Calculated properties

Calculations on rhombohedral Co2O3H3Br in R-3m with DFT (PBE) yield a largest atomic moment of 2.49 μB, a magnetisation of 0.00 T and a lead of parallel spins over the best other order of -25 meV per magnetic atom.

Calculations on cubic scandium zinc carbide (Sc3ZnC) in Pm-3m (wavelength: 633, thickness: 10) with DFT (r2SCAN) yield a mean absorption of a small sphere in water from 700 to 1350 nm of 5.7 μm² per μm³ and a mean ε2 of the transitions between bands from 800 to 2500 nm of 13.4.

Calculations on zinc-blende AlP in F-43m (+1.5% shear strain between [001] and [110]) with DFT (PBEsol) yield a calculated smallest direct gap of 3.049 eV. When unstrained AlP (zincblende, F-43m) is measured, the smallest direct gap is 3.62 eV (298 K).

Calculations on wurtzite AlN ((0001) in-plane biaxial strain of -1%) with LAK yield a volume of 10.3 Å³ per atom. In experiments on unstrained AlN (P63mc), the volume is 10.43 Å³/atom (diffraction).

Calculations on antiperovskite Ca3PbO in Pm-3m with r2SCAN+rVV10 yield a volume of 22.4 Å³ per atom. In the lab, Ca3PbO (Pm-3m) shows a volume of 22.77 Å³/atom (diffraction).

With hybrid DFT (HSE06), we obtain for hexagonal cesium copper fluoride (CsCuF4) in P-62m a calculated least direct gap of 3.54 eV and a density of 4.40 g/cm³.

Calculations on ilmenite SnCdO3 with PET-OMAD-S (machine-learned potential) yield an elastic constant C44 of 27.74 GPa, a Poisson's ratio (Hill average) of 0.365, a longitudinal speed of sound in a polycrystal of 5.216 km/s, a transverse speed of sound in a polycrystal of 2.406 km/s and an elastic Debye temperature of 343.1 K. When SnCdO3 (perovskite structure, Pnma) is measured, the longitudinal speed of sound is 6.33 km/s (polycrystal) and the transverse speed of sound is 3.38 km/s (polycrystal).

Calculations on tetragonal Ag-Cu-Al compound Ag2CuAl in I-4m2 with DFT (PBE) yield a density of states within about 0.2 eV of the Fermi level of 0.313 states/eV per atom.

Calculations on tetragonal HfTiCP in P4/mmm with DFT (PBEsol) yield a formation energy of -0.71 eV per atom.

With hybrid DFT (HSE06), we obtain for hexagonal potassium zinc phosphide (KZnP) in P63/mmc a calculated band gap of 1.67 eV.

Calculations on orthorhombic bismuth rhodium oxide (BiRhO3) in Pnma with hybrid DFT (HSE06) yield a calculated band gap of 1.72 eV. As measured, BiRhO3 (Pnma) has a band gap of 1.3 eV (powder, diffuse reflectance).

Calculations on tetragonal HfThTe2F4 in P4mm with r2SCAN+D4 yield a density of 7.57 g/cm³ and an energy above competing phases of 102 meV/atom.